Computed values

According to r²SCAN, Co₇₄B₂₆ glass (remark: a learned potential made the glass) has a phonon entropy Sph (T = 300 K) of 2.86 k_B per atom and a zero-point energy of 52.6 meV per atom.
At the r²SCAN level, Ca2Pd2Sn in C2/c shows a formation energy relative to the convex hull of 0.0 meV per atom, a cohesive energy of 3.94 eV per atom, a density of states at the Fermi level of 0.63 per eV per atom, a bare linear specific-heat coefficient γb of 7.40 mJ/(mol K²), a D_calc of 5.99 g/cc and a ΔHf (incl. SOC) of -0.813 eV per atom.
According to r²SCAN, Sr₃BaF₈ in Pm3̄m has a constant-volume heat capacity at 50 K of 55 J/(mol K), a constant-volume heat capacity at 100 K of 156 J/(mol K), a constant-volume heat capacity at 200 K of 246 J/(mol K), a constant-volume heat capacity at 298 K of 274 J/(mol K), a constant-volume heat capacity at 600 K of 293 J/(mol K) and a constant-volume heat capacity at 1000 K of 296 J/(mol K).
According to r2SCAN+U+rVV10, CdI2-type cobalt(II) bromide (CoBr2) has a phonon contribution to the entropy (T = 50 K) of 15.9 J/(mol K), a phonon contribution to the entropy (T = 100 K) of 45.6 J/(mol K), a phonon contribution to the entropy (T = 200 K) of 89.4 J/(mol K), a phonon contribution to the entropy (T = 298 K) of 117.9 J/(mol K), a phonon contribution to the entropy (T = 600 K) of 168.9 J/(mol K) and a phonon contribution to the entropy (T = 1000 K) of 207.0 J/(mol K). In experiments on it, the standard entropy is 134 J/(mol K) (trigonal).
According to r²SCAN, GaCo₂Sc₅ in I4/mcm has a formation energy relative to the convex hull of 89 meV per atom, a cohesive energy of 4.34 eV per atom, a density of states at the Fermi level of 0.78 per eV per atom, a bare linear specific-heat coefficient γb of 14.72 mJ/(mol K²) and a D_calc of 4.54 g/cc.
According to r²SCAN, IrScSr₂O₆ in C2/m has a formation energy relative to the convex hull of 0.0 meV per atom, a cohesive energy of 5.82 eV per atom, a density of states at the Fermi level of 0.29 per eV per atom, a bare linear specific-heat coefficient γb of 6.7 mJ/(mol K²), a D_calc of 6.64 g/cc and a ΔHf (incl. SOC) of -2.660 eV per atom.
According to r²SCAN, Ga₃Zn₂Sr in P6/mmm has a formation energy relative to the convex hull of 126 meV per atom, a cohesive energy of 2.48 eV per atom, a density of states at the Fermi level of 0.33 per eV per atom, a bare linear specific-heat coefficient γb of 4.62 mJ/(mol K²) and a D_calc of 6.06 g/cc.
At the r2SCAN+U level, platinum cobaltate delafossite (CoPtO2) shows a formation energy relative to the convex hull of 0.0 meV per atom, a density of states at the Fermi level of 0.09 per eV per atom, a bare linear specific-heat coefficient γb of 0.88 mJ/(mol K²), a D_calc of 11.57 g/cc and a ΔHf (incl. SOC) of -1.009 eV per atom.
At the PBEsol+DMFT level, AgCoTi in I4mm (7.5 GPa) shows a γel of 6.597 mJ/(mol K²).
At the r²SCAN level, Ga₆Au₂LaBa₃ in P6/mmm shows a formation energy relative to the convex hull of 60 meV per atom, a cohesive energy of 3.48 eV per atom, a density of states at the Fermi level of 0.71 per eV per atom, a bare linear specific-heat coefficient γb of 20.2 mJ/(mol K²), a D_calc of 6.87 g/cc and a ΔHf (incl. SOC) of -0.663 eV per atom.
At the PBEsol+DMFT level, ZrTi5Ga2O2 in Amm2 (on the lattice of Hf5ZrGa2O2) shows a γel of 20.85 mJ/(mol K²).
At the r²SCAN level, Cr3MnB4 in Pmm2 shows a formation energy relative to the convex hull of 14 meV per atom, a cohesive energy of 5.23 eV per atom, a density of states at the Fermi level of 0.48 per eV per atom, a bare linear specific-heat coefficient γb of 9.04 mJ/(mol K²) and a D_calc of 6.35 g/cc.
At the r2SCAN+rVV10 level, HgAg₂GeTe₄ in I4̄ shows a phonon contribution to the entropy (T = 50 K) of 96.0 J/(mol K), a phonon contribution to the entropy (T = 100 K) of 190.4 J/(mol K), a phonon contribution to the entropy (T = 200 K) of 313.6 J/(mol K), a phonon contribution to the entropy (T = 298 K) of 389.6 J/(mol K), a phonon contribution to the entropy (T = 600 K) of 527.2 J/(mol K) and a phonon contribution to the entropy (T = 1000 K) of 628.8 J/(mol K).
At the r²SCAN level, Ru₅Ta in Cmmm shows a formation energy relative to the convex hull of 82 meV per atom, a cohesive energy of 6.67 eV per atom, a density of states at the Fermi level of 0.92 per eV per atom, a bare linear specific-heat coefficient γb of 13.02 mJ/(mol K²), a D_calc of 13.32 g/cc and a ΔHf (incl. SOC) of -0.100 eV per atom.
According to PBEsol+DMFT, V₃ZrS₅Te₃ in P3m1 has a γel of 65.17 mJ/(mol K²).
At the r2SCAN+rVV10 level, Ba4SnP4 in P42/nmc shows a constant-volume heat capacity at 50 K of 96.3 J/(mol K), a constant-volume heat capacity at 100 K of 162.0 J/(mol K), a constant-volume heat capacity at 200 K of 202.5 J/(mol K), a constant-volume heat capacity at 298 K of 214.2 J/(mol K), a constant-volume heat capacity at 600 K of 221.4 J/(mol K) and a constant-volume heat capacity at 1000 K of 223.2 J/(mol K).
At the r2SCAN, quasi-harmonic to first order, at constant pressure, with the electrons' part, if any level, Mn₄Zr₃Ge₄ in Immm shows a constant-pressure heat capacity Cp at room temperature computed with the r2SCAN functional of 264 J/(mol K).
According to r²SCAN, Sc2Ir in Fd-3m has a constant-volume heat capacity at 50 K of 24.3 J/(mol K), a constant-volume heat capacity at 100 K of 48.9 J/(mol K), a constant-volume heat capacity at 200 K of 66.0 J/(mol K), a constant-volume heat capacity at 298 K of 70.5 J/(mol K), a constant-volume heat capacity at 600 K of 73.8 J/(mol K) and a constant-volume heat capacity at 1000 K of 74.4 J/(mol K).
At the r²SCAN level, InSr₃Ba₄ in P4/mmm shows a formation energy relative to the convex hull of 27 meV per atom, a cohesive energy of 2.15 eV per atom, a density of states at the Fermi level of 0.52 per eV per atom, a bare linear specific-heat coefficient γb of 9.76 mJ/(mol K²) and a D_calc of 3.42 g/cc.
According to PBEsol+DMFT, the (100) surface of Sc2Pd2Sn in P4/mbm (7.5 Å film) has a γel of 5.230 mJ/(mol K²).
At the r²SCAN level, InAuCu₆ in P6̄m2 shows a formation energy relative to the convex hull of 51 meV per atom, a cohesive energy of 3.67 eV per atom, a density of states at the Fermi level of 0.25 per eV per atom, a bare linear specific-heat coefficient γb of 4.72 mJ/(mol K²), a D_calc of 10.74 g/cc and a ΔHf (incl. SOC) of -0.025 eV per atom.
According to r²SCAN, Al₂Pd₃ in P6₃/mmc has a formation energy relative to the convex hull of 159 meV per atom, a cohesive energy of 4.60 eV per atom, a density of states at the Fermi level of 0.23 per eV per atom, a bare linear specific-heat coefficient γb of 2.70 mJ/(mol K²) and a D_calc of 7.66 g/cc.
According to r²SCAN, NaPu3S4 in Cmmm has a formation energy relative to the convex hull of 3 meV per atom, a cohesive energy of 4.88 eV per atom, a density of states at the Fermi level of 0.60 per eV per atom, a bare linear specific-heat coefficient γb of 11.28 mJ/(mol K²), a D_calc of 7.90 g/cc and a ΔHf (incl. SOC) of -2.011 eV per atom.
According to r²SCAN, La2CuSi3 in Imm2 has a formation energy relative to the convex hull of 49 meV per atom, a cohesive energy of 5.06 eV per atom, a density of states at the Fermi level of 0.46 per eV per atom, a bare linear specific-heat coefficient γb of 6.54 mJ/(mol K²) and a D_calc of 5.52 g/cc.
According to PBEsol+DMFT, GaFeMn₄ in C2/m has a γel of 72.06 mJ/(mol K²).
According to r²SCAN, Ba8Rh3Au2 in C2/m has a formation energy relative to the convex hull of 33 meV per atom, a cohesive energy of 3.40 eV per atom, a density of states at the Fermi level of 0.54 per eV per atom, a bare linear specific-heat coefficient γb of 16.4 mJ/(mol K²), a D_calc of 5.66 g/cc and a ΔHf (incl. SOC) of -0.357 eV per atom.
According to PBEsol+DMFT, Co₂La₆N in C2/m has a γel of 21.717 mJ/(mol K²).
At the PBEsol, quasi-harmonic to first order, at constant pressure, with the electrons' part, if any level, ZnCr2O4 in Fd-3m shows a constant-pressure heat capacity at room temperature calculated with PBEsol of 130.2 J/(mol K). When ZnCr2O4 (Fd-3m) is measured, the heat capacity is 128.6 J/(mol K) (powder, 298.15 K, DSC).
According to r²SCAN, Y12Co5Sn in Immm has a formation energy relative to the convex hull of 0.0 meV per atom, a cohesive energy of 4.45 eV per atom, a density of states at the Fermi level of 0.49 per eV per atom, a bare linear specific-heat coefficient γb of 20.7 mJ/(mol K²), a D_calc of 5.50 g/cc and a ΔHf (incl. SOC) of -0.206 eV per atom.
According to r2SCAN+rVV10, ZnSnSbAs in R3m has a constant-volume heat capacity at 50 K of 39.6 J/(mol K), a constant-volume heat capacity at 100 K of 71.2 J/(mol K), a constant-volume heat capacity at 200 K of 90.8 J/(mol K), a constant-volume heat capacity at 298 K of 95.6 J/(mol K), a constant-volume heat capacity at 600 K of 98.8 J/(mol K) and a constant-volume heat capacity at 1000 K of 99.2 J/(mol K).
At the r2SCAN+rVV10 level, Y3ZrSb4 in Cmmm shows a formation energy relative to the convex hull of 36 meV per atom, a cohesive energy of 5.00 eV per atom, a density of states at the Fermi level of 0.28 per eV per atom, a bare linear specific-heat coefficient γb of 5.28 mJ/(mol K²), a D_calc of 6.25 g/cc and a ΔHf (incl. SOC) of -1.229 eV per atom.
According to PBEsol+DMFT, Ga₂Pd₂LaBa in P3̄m1 has a γel of 10.116 mJ/(mol K²).